Simulation summary

r2SCAN with HSE06 band edges run on crystalline W3NbC4 on top of a-Al2O3 (remark: a learned potential made the glass; doubtful) finished: hole Schottky barrier = 4.366 eV
r2SCAN meta-GGA run on Zn2(BO3)Cl (R-3c) finished: ΔE_hull = 14 meV/atom, cohesive energy (E_coh) = 4.64 eV per atom, density = 2.96 g/cm3
r2SCAN meta-GGA run on BaCa2Mg (P4mm) finished: real dielectric function ε_1(633 nm) = -6.9, Im(ε) at 633 nm = 6.1
r2SCAN + spin-orbit coupling run on ordered Rb0.25K0.75TlCl2 (R-3m) finished: spin splitting ΔE_VB = 0.00 meV, valence-band spin-splitting coefficient α = 0.00 eV Å, spin-splitting energy ΔE (CB) = 0.00 meV, coefficient α of the linear-in-k spin splitting in the conduction band = 0.00 eV Å
r2SCAN + spin-orbit coupling run on Co4Ni5 (I4/m) finished: Co orbital magnetic moment (spin quantization axis along c) = 0.070 μB, orbital contribution to the Co magnetic moment with spins oriented along the a axis = 0.069 μB
r2SCAN meta-GGA run on Ir2InGa2 (P4/mbm), 193Ir Mössbauer spectrum finished: Ir Mössbauer isomer shift with respect to iridium metal = -0.53 mm/s
r2SCAN+U shifted to the HSE06 gap run on Sr2Mn(BO3)2 (C2/m) finished: E_onset (direct absorption, α = 1/μm) = 5.59 eV, calculated offset of the absorption onset above the band gap = 0.77 eV, E_onset (direct absorption, α = 10/μm) = 6.61 eV, direct absorption coefficient at 589 nm = 0.00 per μm, theoretical maximum power conversion efficiency of a 0.5 μm thick solar cell from direct absorption = 0.0 %
r2SCAN meta-GGA run on LaCo2Ni (R3m) finished: calculated band-gap energy = 0.00 eV
r2SCAN+rVV10 run on non-crystalline Si0.67Ti0.2Li0.13O1.81 (remark: a learned potential made the glass) finished: isochoric specific heat capacity from harmonic phonons at 100 K = 0.277 J/(g K), isochoric specific heat capacity from harmonic phonons at 150 K = 0.433 J/(g K), isochoric specific heat capacity from harmonic phonons at 200 K = 0.562 J/(g K), isochoric specific heat capacity from harmonic phonons at 250 K = 0.668 J/(g K), isochoric specific heat capacity from harmonic phonons at 300 K = 0.756 J/(g K), isochoric specific heat capacity from harmonic phonons at 400 K = 0.885 J/(g K)
r2SCAN meta-GGA run on silicon dioxide (Ibam), (010) in-plane biaxial strain of -2.4% finished: volume per atom = 12.5 Å^3/atom [experiment: unstrained SiO2 (P3221): volume = 12.56 Å³/atom (298 K, diffraction)]
r2SCAN+U+rVV10 run on KVCl4 (I-4) finished: site-resolved magnetic moment (V) = 1.66 μB
r2SCAN meta-GGA run on YZr4Co5 (P4/mmm) finished: ρλ figure of merit along the worst transport axis = 23.1 ×10⁻¹⁶ Ω m², current spin polarisation P = 56 %
r2SCAN meta-GGA run on Sr7In3N2(021) surface (Cmmm) finished: surface energy σ = 0.58 J/m^2
HSE06 hybrid DFT run on Mn2FeGe (F-43m) (remark: doubtful: it includes the strain energy of another functional's geometry) finished: ΔH_f = 0.51 eV per atom
r2SCAN meta-GGA run on non-crystalline InSnOx (In:Sn = 53:47) (remark: a learned potential made the glass) finished: DC dielectric constant = 15.877
DFT (PBEsol) run on Cu2HgSnS3Te (Cm) (remark: doubtful: the average over energy may be far from the value at the Fermi level itself, and can even change the other way) finished: electronic density of states near the Fermi level (within about 0.2 eV) = 0.069 states/eV per atom
r2SCAN meta-GGA run on LiMgRhF6 (P42nm) finished: ΔH_f = -2.81 eV per atom
r2SCAN meta-GGA run on MoPd5Zn4 (P4/mmm) finished: EFG V_zz (Mo) = -1.23 ×10²¹ V/m², Mo quadrupolar asymmetry parameter η_Q = 0.00, absolute value of eQV_zz/h at the molybdenum nucleus = 0.657 MHz, highest ν_NQR(Mo) = 0.197 MHz
mBEEF run on TiTa2NbC4(100) surface (I-4m2), 11.0 Å thick film (remark: doubtful: it includes the strain energy of another functional's geometry) finished: surface energy σ = 1.53 J/m^2
r2SCAN meta-GGA run on ordered Mg0.8Zn0.2S0.2Se0.8 (P1), uniaxially strained by -1% along [001] finished: calculated band-gap energy = 3.12 eV
r2SCAN meta-GGA run on BaSrZn2SiGa (P3m1) finished: volume per atom = 26.2 Å^3/atom
HSE06 hybrid DFT run on zinc-blende ZnSe (F-43m), Al on Zn's site (remark: shallow levels aren't counted) finished: only stable charge state = 1 e
r2SCAN+rVV10 run on ordered KI0.25Cl0.75 (Cmmm) finished: K–Cl nearest-neighbor distance = 3.09 Å, K–I nearest-neighbor distance = 3.35 Å
r2SCAN meta-GGA run on Sc4PSe2S(10-1) surface (P2/m), Sc2PSe-terminated, with Sc beneath finished: work function Φ = 3.26 eV
r2SCAN+rVV10 run on cubic RhSi(110)/orthorhombic SrSn(010) junction finished: separation work = 1.54 J/m^2, shortest film–substrate distance = 2.76 Å, contact potential across the interface = 3.06 eV
r2SCAN+rVV10 run on Sn2BiSb (R-3m) finished: average Bader charge of Sn = 0.27 e, average Bader charge of Bi = -0.19 e, average Bader charge of Sb = -0.35 e
r2SCAN+rVV10 run on KPd2In3 (P6/mmm) finished: density = 6.73 g/cm3, energy above the lowest-energy combination of other phases = 82 meV/atom, cohesive energy (E_coh) = 3.34 eV per atom, D(E_F) = 0.26 per eV per atom
DFT-LDA run on C8H2F4S4 (C2/m), under an applied pressure of 4.5 GPa finished: m_e* = 1.86 m₀
r2SCAN meta-GGA run on Sr2La2MgRu3O12 (P1) finished: ħω_p = 0.36 eV, rms Fermi velocity ⟨v_F²⟩^(1/2) = 1.29 ×10⁵ m/s, product of electrical resistivity ρ and carrier mean free path λ = 558 ×10⁻¹⁶ Ω m², lowest plasma frequency ω_p = 0.17 eV, Drude plasma energy (maximum over directions) = 0.56 eV, product of bulk resistivity and mean free path (ρ_0λ) along the optimal axis = 241 ×10⁻¹⁶ Ω m²
HSE06 + spin-orbit coupling run on HfNiSi (Pnma) finished: intrinsic thermopower at 300 K with a scattering rate proportional to the density of states = -14 μV/K, intrinsic thermopower at 600 K with a scattering rate proportional to the density of states = -10 μV/K, intrinsic thermopower at 900 K with a scattering rate proportional to the density of states = -8 μV/K
r2SCAN meta-GGA run on SrMg2FeH8 (P-3m1) finished: Fe–H nearest-neighbor distance = 1.56 Å, Mg–H nearest-neighbor distance = 1.90 Å, Sr–H nearest-neighbor distance = 2.64 Å
r2SCAN meta-GGA run on ScMgRh4In2 (P4/mmm) finished: EFG V_zz (Sc) = -0.14 ×10²¹ V/m², Sc quadrupolar asymmetry parameter η_Q = 0.00, absolute value of eQV_zz/h at the scandium nucleus = 0.738 MHz, highest ν_NQR(Sc) = 0.158 MHz, EFG V_zz (Mg) = 0.02 ×10²¹ V/m², EFG V_zz (Rh) = -1.68 ×10²¹ V/m²